{"compound": "Na2C2O4", "space_group": "I41/amd", "method": "a learned potential, harmonic, at constant volume, on a structure that the potential relaxed and DFT didn't", "MLIP harmonic C_V(298 K) [J/(mol K)]": 130.4, "measured": "Na2C2O4 (P21/c): heat capacity 130 J/(mol K) (281 K, quoted from the NIST WebBook)"}
{"compound": "Al2O6Te", "space_group": "P42/mnm", "system": "element: Te", "method": "a learned potential, harmonic, at constant volume, on a structure that the potential relaxed and DFT didn't", "MLIP harmonic C_V(298 K) [J/(mol K)]": 143.1}
{"compound": "ClF5Sc2", "space_group": "Amm2", "method": "a learned potential, harmonic, at constant volume, on a structure that the potential relaxed and DFT didn't", "MLIP harmonic C_V(298 K) [J/(mol K)]": 168.0}
{"compound": "NaCo2As2", "space_group": "I4/mmm", "system": "element: Na", "method": "PET-OMat, harmonic, at constant volume, on a structure that the potential relaxed and DFT didn't", "MLIP harmonic C_V(298 K) [J/(mol K)]": 115.5}
{"compound": "Ag2YZn3", "space_group": "P6/mmm", "system": "element: Y", "method": "PET-MAD, harmonic, at constant volume, on a structure that the potential relaxed and DFT didn't", "MLIP harmonic C_V(298 K) [J/(mol K)]": 144.6}
{"compound": "K2MgSiS4", "space_group": "I-42m", "method": "PET-MAD, harmonic, at constant volume, on a structure that the potential relaxed and DFT didn't", "MLIP harmonic C_V(298 K) [J/(mol K)]": 176.8}
{"compound": "H6IrNa2Ni", "space_group": "Fm-3m", "system": "element: H", "method": "a learned potential, harmonic, at constant volume, on a structure that the potential relaxed and DFT didn't", "MLIP harmonic C_V(298 K) [J/(mol K)]": 135}
{"compound": "Zr5Sb3Se", "space_group": "P63/mcm", "method": "a learned potential, harmonic, at constant volume, on a structure that the potential relaxed and DFT didn't", "MLIP harmonic C_V(298 K) [J/(mol K)]": 214.2}
{"compound": "H4V2Zr", "space_group": "Fd-3m", "system": "element: H", "method": "a learned potential, harmonic, at constant volume, on a structure that the potential relaxed and DFT didn't", "MLIP harmonic C_V(298 K) [J/(mol K)]": 77.0}
{"compound": "CsCuKNaSi4", "space_group": "Ama2", "method": "a learned potential, harmonic, at constant volume, on a structure that the potential relaxed and DFT didn't", "MLIP harmonic C_V(298 K) [J/(mol K)]": 183.2}
{"compound": "sodium germanate (Na2GeO3)", "space_group": "Cmc21", "system": "element: Na", "method": "a learned potential, harmonic, at constant volume, on a structure that the potential relaxed and DFT didn't", "MLIP harmonic C_V(298 K) [J/(mol K)]": 116.4}
{"compound": "Se5Y6", "space_group": "C2/m", "method": "a learned potential, harmonic, at constant volume, on a structure that the potential relaxed and DFT didn't", "MLIP harmonic C_V(298 K) [J/(mol K)]": 262}